Simulation summary

compound, space group, case, expt., method, remark, result
Sc5W2C7, Cmmm, -, -, PBEsol with the coupling to phonons, -, γ 9.87 mJ/(mol K²)
YRh, Cmcm, -, YRh (Pm-3m): formation enthalpy -152 kJ/mol, DFT (r2SCAN), -, enthalpy of formation -0.81 eV/atom
Zr6FeTe2, P-62m, -, -, DFT (r2SCAN), -, site-projected magnetic moment of Fe 1.81 μB
Sc2AlGe, P21/m, -, -, DFT (r2SCAN), -, magnitude of the Ge quadrupole coupling constant 9.06 MHz; highest nuclear quadrupole resonance frequency of germanium 1.51 MHz
LaNiO6I(11-20) surface, P312, slab thickness = 10.4 Å, -, DFT (PBEsol), -, maximum spin magnetic moment on a single atom 0.720 μB
WOs2Ga, P4/mmm, -, -, MACE-MPA-0 (machine-learned potential), -, Hill shear modulus 127.8 GPa; Hill-averaged Young's modulus 338.3 GPa; elastic stiffness constant C11 531.0 GPa; elastic stiffness constant C12 176.6 GPa; elastic stiffness constant C13 272.8 GPa; elastic stiffness constant C33 379.3 GPa
amorphous Zr56Ti44 oxide, -, -, -, r²SCAN+rVV10, a learned potential made the glass, minimum thermal conductivity at 300 K (Cahill-Pohl model) 1.1 W/(m·K); high-temperature limit of the Cahill-Pohl minimum thermal conductivity 1.3 W/(m·K); longitudinal acoustic velocity 6.23 km/s; transverse sound velocity vt 3.22 km/s
Ag7Se3S, Cm, -, -, DFT (r2SCAN), -, atomic volume 22.0 Å³ per atom
ZnGaAsS, R3m, V_As center, -, DD-RSH-CAM, further charges may be stable, (-1/-2) double acceptor level above the valence band 2.03 eV; (-1/-2) double acceptor level below the conduction band 0.16 eV; (-2/-3) triple acceptor level above the valence band 2.10 eV; (-2/-3) triple acceptor level below the conduction band 0.09 eV
delafossite CuInO2, R-3m, -, "highest zone-centre phonon 678 cm⁻¹ (3-layer polytype, powder, Raman)", DFT (r2SCAN), -, frequency of the most intense infrared-active mode 379 1/cm; integrated molar absorption coefficient of the strongest IR line 1057 km/mol per formula unit; total integrated infrared absorption intensity per unit volume 31.80 km/mol per Å³; strength of the most intense infrared absorption line normalised to the summed strength of all lines 61 %; ω_max(Γ) without LO-TO splitting 671 1/cm
TiPtNi2, Cmcm, -, -, SevenNet-0 (machine-learned potential), -, wavenumber of the lowest-lying optical phonon at the Brillouin zone centre (negative if imaginary) 72.05 1/cm
Sn4PtS8Se2, Cm, "nanosheet, 2-layer slab", -, rVV10, -, cleavage energy Ecl 0.38 J/m²
YSc4Mg2, Cmmm, -, -, DFT (r2SCAN), -, ε′(633 nm) -5.3; absorptive part ε2 of the complex permittivity for 633 nm light 13
Ca3Rh4Si4, I-43m, -, -, DFT (r2SCAN), -, atomic volume 18.4 Å³ per atom
SnGeS4, C2/m, -, -, r²SCAN+rVV10, -, Vzz at the Sn nucleus 0.97 ×10²¹ V/m²; ηQ(Sn) 0.84; Vzz at the Ge nucleus -1.19 ×10²¹ V/m²; ηQ(Ge) 0.27; magnitude of the Ge quadrupole coupling constant 5.62 MHz; highest nuclear quadrupole resonance frequency of germanium 0.932 MHz
Zn14Ta13S15, P-4m2, -, -, DFT (r2SCAN), -, enthalpy of formation -0.58 eV/atom
BaGe2O5, Cmce, O_i center, -, hybrid DFT (HSE06), further charges may be stable, (0/-2) transition level above the valence band 2.32 eV; (0/-2) transition level below the conduction band 1.59 eV
Cs2SrMnI2Br4, I4/mmm, -, -, vdW-DF-cx, -, enthalpy of formation -1.99 eV/atom
KLa5S8, I-4, -, -, r²SCAN shifted to the HSE06 gap, -, long-wavelength limit of the optical refractive index n∞ 2.54; ε∞ 6.47; optical constant n at 589 nm 2.71; optical anisotropy Δn in the long-wavelength limit 0.024; birefringence at a wavelength of 589 nm 0.024; Abbe value 11
C16H11AgN4O3, P-1, -, -, r²SCAN+rVV10, -, conduction-band effective mass 2.20 mₑ
KPdZrF7, Pnna, calculated at 300 K, -, DFT (r2SCAN), -, phonon frequency below which 50% of the heat is carried for a grain size of 100 nm 52 1/cm; phonon frequency below which 90% of the heat is carried for a grain size of 100 nm 336 1/cm
BaAlSn, P63/mmc, -, -, DFT (r2SCAN), -, calculated SOC-corrected band gap 0.00 eV
ScGe2, Cmcm, -, -, r²SCAN+rVV10, -, atomic volume 18.2 Å³ per atom
beta-Ca2SiO4, P21/c, -, -, hybrid DFT (HSE06), -, calculated minimum direct energy gap 6.66 eV
gamma-ZnCl2, -, electron carriers, -, HSE06 + spin-orbit coupling, -, Seebeck coefficient S at T = 600 K and doping concentration 1e+18 cm⁻³ -459 uV/K; Seebeck coefficient S at T = 600 K and doping concentration 1e+19 cm⁻³ -265 uV/K; Seebeck coefficient S at T = 600 K and doping concentration 1e+20 cm⁻³ -101 uV/K
P63/mmc MgMoN2(0001) on Pnnm RuSb2(010), -, -, -, r²SCAN+rVV10, -, work of interfacial separation 1.27 J/m²; shortest interfacial contact distance 2.76 Å; interface dipole potential -1.54 eV
Sr2MnWO6, P21/c, calculated at 600 K, -, r²SCAN+U, -, lattice contribution to the thermal conductivity parallel to a 1.7 W/(m·K); lattice thermal conductivity along the b axis 1.6 W/(m·K); LTC along the c-axis 1.8 W/(m·K)
PtO2(110) on top of Na2S(110), -, -, -, r²SCAN+rVV10, -, work of interfacial separation 2.01 J/m²; shortest interfacial contact distance 2.12 Å; interface dipole potential 3.00 eV
Y8IrIn3, P63mc, -, -, DFT (r2SCAN), -, enthalpy of formation -0.61 eV/atom
Bi4Mn3ScO12, C2, -, -, hybrid DFT (HSE06), -, calculated minimum direct energy gap 2.37 eV; calculated SOC-corrected band gap 2.21 eV
Sc6Ir5Pd, Cmmm, -, -, DFT (r2SCAN), -, spin polarisation at the Fermi level 14 %
Tl2Zr3OF12, R-3m, "(01-12) surface, ending in 2 F over Zr, F, TlF2 and 3 F, from the bulk band edges", -, hybrid DFT (HSE06), -, valence band maximum below the vacuum level 8.73 eV